Simulation summary

MgSnP2 (P-4m2) was studied in r2SCAN, where its clamped-ion permittivity ε∞ computed with the r2SCAN functional equals 8.44.
Mg2AsN3 (Cmc21) was studied in r2SCAN, where its clamped-ion permittivity ε∞ computed with the r2SCAN functional equals 4.40.
Bi6O8S (R-3) was studied in r2SCAN, where its clamped-ion permittivity ε∞ computed with the r2SCAN functional equals 6.21.
In the lab, AlPO4 (P3221) shows an electronic permittivity of 2.32 (in the basal plane, optical value quoted from Weber's handbook). Within r2SCAN, aluminium orthophosphate (I-4) is found to have a clamped-ion permittivity ε∞ computed with the r2SCAN functional of 2.34.
thorium molybdate (P-3m1) was studied in r2SCAN, where its clamped-ion permittivity ε∞ computed with the r2SCAN functional equals 3.52.
Ta(AsO3)(TeO3) (P21) was studied in r2SCAN, where its clamped-ion permittivity ε∞ computed with the r2SCAN functional equals 4.48.
Within r2SCAN, NaMgCl3 (Pnma) is found to have a clamped-ion permittivity ε∞ computed with the r2SCAN functional of 2.74.